DFT results

C10H8F3NO3S (P21); r²SCAN+rVV10; mean electron mass 4.80 electron masses
rhombohedral LaMg3Cu8 (R3m); r2SCAN; interband ε2 (0.5 eV) 149; interband ε2 (0.75 eV) 84; interband ε2 (1 eV) 48; interband ε2 (1.25 eV) 34; interband ε2 (1.5 eV) 21; interband ε2 (2 eV) 13
rhombohedral CaBiO3 (R3); r2SCAN; electrons per atom (filled shells, Bi 6s) 1.4; band centre from the valence band top (filled shells, Bi 6s) -8.74 eV; electrons per atom (filled shells, Bi 6p) 1.2; band centre from the valence band top (filled shells, Bi 6p) -3.73 eV; electrons per atom (filled shells, O 2p) 5.1; band centre from the valence band top (filled shells, O 2p) -2.14 eV
trigonal PbNi2Br6 (P-31m); G0W0+BSE; binding energy of the lowest direct exciton 2.430 eV
triclinic C8H5CuN7O2 (P-1); r²SCAN+rVV10; elastic constant (C24) 2.8 GPa; elastic constant (C25) 0.3 GPa; elastic constant (C26) 0.6 GPa; elastic constant (C34) 19.7 GPa; elastic constant (C35) 8.5 GPa; elastic constant (C36) 1.1 GPa
triclinic TlNp2Br8 (P-1); r²SCAN+U; electrons per atom (filled shells, Br 4p) 5.3; band centre from the Fermi level (filled shells, Br 4p) -2.06 eV
Y3CuSe6 (P21/m); r2SCAN; electron density of states mass 0.93 m_e; effective density of conduction states at 300 K 2.2e+19 per cm³; distance to the next conduction band 0.03 eV; hole mass 0.91 m_e; hole density of states mass 1.8 m_e; effective density of valence states at 300 K 6e+19 per cm³
hexagonal CdS (P63mc); r²SCAN + SOC; undoped conductivity over relaxation time (900 K) 0.00035 ×10¹⁸ per Ω m s
tetragonal MgHf2Pd9 (P4/mmm); r2SCAN; mean Bader basin volume (Mg) 5.6 Å³; mean Bader basin volume (Hf) 12.3 Å³; mean Bader basin volume (Pd) 17.5 Å³
tetragonal ScTa4C4 (I4/m); r2SCAN; volume 12.5 Å³ per atom
rhombohedral BiFeO3 (R3c); vdW-DF2; lattice constant a 5.731 Å; lattice constant c 14.386 Å [observed: a = 5.579, c = 13.869 Å (rhombohedrally distorted perovskite, hexagonal setting, X-ray diffraction)]
orthorhombic In3GaF6 (Fmmm); r2SCAN; electrons per atom (filled shells, Ga 4p) 0.6; band centre from the valence band top (filled shells, Ga 4p) -5.60 eV; electrons per atom (filled shells, F 2p) 5.6; band centre from the valence band top (filled shells, F 2p) -4.36 eV
Zr10GaSb6 (P-31m); r2SCAN; interband ε2 (0.5 eV) 73; interband ε2 (0.75 eV) 44; interband ε2 (1 eV) 38; interband ε2 (1.25 eV) 28; interband ε2 (1.5 eV) 24; interband ε2 (2 eV) 18
cubic BaBiO3(211) surface (Fm-3m), terminated by a half-occupied layer of O over BaBiO; r2SCAN; tensile surface stress averaged over directions 0.9 N/m
Zr4Rh7Ge6 (Im-3m); r2SCAN; energy of formation -0.91 eV per atom
Pm-3m CoAl(111) on I-42d CaGeN2(110); r²SCAN+rVV10; shortest distance across 1.82 Å; interface dipole 1.13 eV
Ba2PbScTi2O9 (P-3m1); HSE06; energy of formation -2.79 eV per atom
hexagonal Sm3MnAlS7 (P63); r2SCAN; distance to the next valence band of its spin 0.00 eV
tetragonal MgBi2 (P4/nmm); r²SCAN+rVV10; computed band gap with spin-orbit coupling 0.00 eV
RbK4AgSb2 (R-3m); r2SCAN; lowest optical phonon at the zone centre (negative if imaginary) 38.34 cm⁻¹
monoclinic K2In2SnO6 (C2/m); r2SCAN; hole mass (along b) 1.6 m_e; hole mass (at 3° from the normal to the bc plane) 7.1 m_e; hole mass (at 3° from c) 23 m_e
rhombohedral Ba3La4O9 (R3); r2SCAN; energy above hull 55 meV/atom; cohesive energy 6.26 eV/atom; density 5.83 g/cm³
cubic ScRuRhIn (F-43m); r2SCAN; absorption of a small sphere in water (400 to 700 nm) 14 μm²/μm³; absorption of a small sphere in water (700 to 1350 nm) 6.6 μm²/μm³
monoclinic Y6PtSe2S3 (C2/m); r2SCAN; resistivity times mean free path along worst axis 38.9 ×10⁻¹⁶ Ω m²
hexagonal Sr3TaO5 (P63/m); r2SCAN (remark: the magnetic order is undecided); largest atomic moment 0.12 μB; magnetisation 0.03 T
T-YTaO4 (I41/a), O vacancy, in the growth that favours it most; r²SCAN with HSE06 band edges (remark: further charges may be stable); formation energy with Fermi level at valence band top (charge +2) -5.60 eV; formation energy with Fermi level at valence band top (charge +1) -2.15 eV; formation energy with Fermi level at valence band top (charge 0) 1.88 eV
rhombohedral ScB9N (R-3m), Ir at infinite dilution; r2SCAN (remark: it replaces Sc; with a chemical potential of -3.3 eV for the replaced atom); heat of solution from its element 1.97 eV
gallium albite (NaGaSi3O8); r2SCAN; hole mass (at 2° from [111]) 3.0 m_e; hole mass (at 17° from [10−1]) 25 m_e; hole mass (at 13° from [1−11]) 35 m_e
hexagonal SrSn3O4 (P-62c); HSE06; computed least direct gap 2.39 eV; density 5.78 g/cm³; energy above competing phases 81 meV/atom
monoclinic KSnPS4 (P21/c), Sb incorporated on the Sn sublattice; DD-RSH-CAM; transition level above valence band (+1/-1) 2.00 eV; transition level below conduction band (+1/-1) 1.11 eV
tetragonal NaLi2CuBr4 (I-42m), interstitial H; r²SCAN+rVV10 with HSE06 band edges; transition level above valence band (+1/0) 0.99 eV; transition level below conduction band (+1/0) 3.04 eV; transition level above valence band (0/-1) 1.78 eV; transition level below conduction band (0/-1) 2.25 eV
orthorhombic Y2ScSe4 (Imma); r²SCAN+rVV10; states at the Fermi level per eV per atom of its element (Y 4d) 0.42; states at the Fermi level per eV per atom of its element (Sc 3d) 0.85; states at the Fermi level per eV per atom of its element (Se 4p) 0.048